DFT results

| crystal | space group | system | experiment | theory | remark | result |
|---|---|---|---|---|---|---|
| Li2HgSnS3Te | Cm | - | - | r2SCAN | - | heat of formation -0.80 eV/atom |
| Pb3(AsO4)2 | P21/c | - | - | r2SCAN | - | theoretical volume deformation potential of the minimum direct band gap -1.21 eV; bulk modulus under hydrostatic loading 45.7 GPa |
| Tl4CdPu3O12 (thallium cadmium plutonium oxide) | Im-3m | - | - | HSE06 | - | theoretical band gap E_g 1.87 eV |
| SbAsP2 | Cm | temperature: 600 K | - | r2SCAN+rVV10 | - | v_median of heat carriers along the axis of largest κ 2.1 km/s; median heat-carrier lifetime in the most thermally conductive direction 9.6 ps |
| Pt-Be-Zn compound Pt5Be4Zn | P4/mmm | - | - | r2SCAN | - | density of states at the Fermi energy 0.15 per eV per atom |
| DyHoTm2N4 (dysprosium holmium thulium nitride) | P2/m | - | - | r2SCAN | - | conduction-band effective mass 0.19 m₀ |
| alpha-NbPt3 | - | - | NbPt3 (P21/m): volume = 15.35 Å³/atom (diffraction) | PET-OMat-S (machine-learned potential) | - | volume per atom 16.0 Å^3/atom |
| bulk Janus 3R-MoSeS | - | sulfur self-interstitial, in the growth limit that most favours this defect | - | r2SCAN+rVV10 with HSE06 band edges | - | formation energy E_f of the defect with charge +1 for a Fermi level at the top of the valence band 3.62 eV; formation energy E_f of the defect with charge 0 for a Fermi level at the top of the valence band 3.40 eV; formation energy E_f of the defect with charge -2 for a Fermi level at the top of the valence band 6.83 eV |
| Cd5Hg3S8 (cadmium mercury sulfide) | P3m1 | (0001) biaxial strain, ε_∥ = -3%, ε_⊥ = 0 | - | r2SCAN | - | lowest optical-branch frequency at the BZ center (negative for an imaginary mode) 12.70 cm-1 |
| CaGa2S4 (calcium gallium sulfide) | Cccm | - | - | r2SCAN | - | electron effective mass along a 0.36 m₀; effective mass of electrons along the crystallographic c axis 0.56 m₀; m_e*[010] 0.82 m₀ |
| Sr-Mg-Au-Al compound SrMgAu4Al2 | R-3m | - | - | r2SCAN | - | Im ε_inter at ħω = 3 eV 7.8; Im ε_inter at ħω = 5 eV 4.1 |
| Sc3GaAlN5 (scandium gallium aluminum nitride) | I4mm | in the Sc3InAlN5 lattice | - | r2SCAN | without LO-TO splitting | top zone-centre optical mode 738 cm-1 |
| Ti-Co-Pt-Al compound TiCoPtAl | I-4m2 | - | - | EAM (force field) | doubtful: it relaxed to a cell whose proportions differ from the given one's by over 8% | lowest optical-branch frequency at the BZ center (negative for an imaginary mode) 144.3 cm-1 |
| RhSi4 (rhodium silicide) | P3121 | - | - | r2SCAN | - | shear modulus G 68.0 GPa; Young's modulus of elasticity 175 GPa; transverse contraction ratio 0.29; density ρ 4.70 g/cc; bulk modulus under hydrostatic loading 139 GPa; universal anisotropy factor A_U 0.21 |
| rhombohedral perovskite LaGaO3 | - | external pressure of 15 GPa | LaGaO3 (R-3c) at ambient pressure: volume = 11.91 Å³/atom (diffraction) | LDA | - | volume per atom 10.7 Å^3/atom |
| melt-quenched amorphous Si–La–O–N (24.4 at.% Si, 14.4 at.% La, 42.8 at.% O and 18.4 at.% N) | - | - | - | r2SCAN+rVV10 | a learned potential made the glass | density ρ 4.33 g/cc |
| Ca19Ag8N7 (calcium silver nitride) | Fm-3m | - | - | r2SCAN | - | density of states at the Fermi energy 0.55 per eV per atom |
| Rh-Sn compound RhSn2 | I4/mcm | - | - | HSE06 | without LO-TO splitting | top zone-centre optical mode 236 cm-1 |
| Ca2FeAsO6 | P4mm | - | - | r2SCAN+U | - | T_N 191 K; mean-field transition temperature T_MF 268 K; Curie-Weiss temperature θ_CW -274 K; magnon bandwidth W 28 meV; highest magnon speed 13 km/s; slowest spin-wave velocity v_sw 9.3 km/s |
| ZrRhBi | F-43m | - | - | HSE06 | - | theoretical minimum vertical gap between the valence and conduction bands 1.73 eV; theoretical E_gap with SO coupling 1.26 eV; theoretical SOC-corrected minimum direct gap 1.70 eV |
| C15H10O2 | P-1 | external pressure of 3 GPa | - | r2SCAN0 | - | theoretical band gap E_g 2.89 eV |
| Hf2TiPd2Cu2As4 | Pm | - | - | r2SCAN | - | net spin moment 0.00 μB per atom |
| In3TiCl6 | P21/c | - | - | r2SCAN+U+rVV10 | - | volume per atom 27.2 Å^3/atom |
| Ba5Y2Al2ZrO13 | P63/mmc | - | - | r2SCAN shifted to the HSE06 gap | - | refractive index in the long-wavelength limit 1.86; electronic dielectric constant 3.46; refractive index at 589 nm 1.89; Δn(λ → ∞) 0.030; birefringence at 589 nm 0.033; Abbe number 38 |
| LaFeSi (lanthanum iron silicide) | P4/nmm | - | - | r2SCAN | - | elastic compliance sum S11 + S12 at 0 K 10.1 1/TPa; elastic compliance S13 at 0 K -6.42 1/TPa; elastic compliance S33 at 0 K 22.2 1/TPa |
| PmAsO4 | I41/amd | - | - | r2SCAN shifted to the HSE06 gap | 4f levels left out | threshold energy for direct absorption of 1 per micrometer 6.37 eV; theoretical absorption onset relative to the band gap 0.29 eV; threshold energy for direct absorption of 10 per micrometer 7.16 eV; absorption coefficient at 589 nm from direct transitions 0.00 per μm; η_max of an ideal 0.5 μm thick solar cell (direct transitions only) 0.0 % |
| FeNi5 | P4/mmm | +3% biaxial strain in the (001) plane | - | EV93 | - | density of electronic states g(E) within roughly 0.2 eV on either side of the Fermi level 1.217 states/eV per atom; spin polarization around the Fermi energy -73.29 %; maximum site-projected spin moment 2.704 μB |
| Ti-Ir-Au compound Ti4IrAu | P4/mmm | - | - | MACE-MPA-0 (machine-learned potential) | - | lowest optical-branch frequency at the BZ center (negative for an imaginary mode) 73.21 cm-1 |
| Tl2NpTa3O12 (thallium neptunium tantalum oxide) | R-3m | - | - | r2SCAN | - | number of electrons in occupied 5f states per Np atom 3.5; barycentre of the filled part of the Np 5f band referenced to the valence band edge E_v -2.48 eV; number of electrons in occupied 5d states per Ta atom 2.3; barycentre of the filled part of the Ta 5d band referenced to the valence band edge E_v -3.68 eV; number of electrons in occupied 2p states per O atom 4.7; barycentre of the filled part of the O 2p band referenced to the valence band edge E_v -2.36 eV |
| La2S3 (lanthanum sulfide) | Pnma | - | density = 4.93 g/cm³ (type A); La2S3 (phase not stated): cohesive energy = 6.04 eV per atom (heats of formation) | r2SCAN+rVV10 | - | convex hull distance ΔE_hull 6 meV atom⁻¹; cohesive energy per atom 6.07 eV/atom; density ρ 4.96 g/cc |
| Ta-Nb-Co compound TaNb2Co9 | R-3m | - | - | r2SCAN | metallic, and in good metals electrons carry most of the heat | B/G ratio 3.56; compressional wave velocity 5.65 km/s; transverse acoustic velocity 2.55 km/s; average acoustic velocity 2.88 km/s; θ_Debye 376 K; κ_min 1.2 W/mK |
| Pt-Cu-Zn compound Pt2Cu3Zn | Cmmm | - | - | r2SCAN | - | heat of formation -0.28 eV/atom |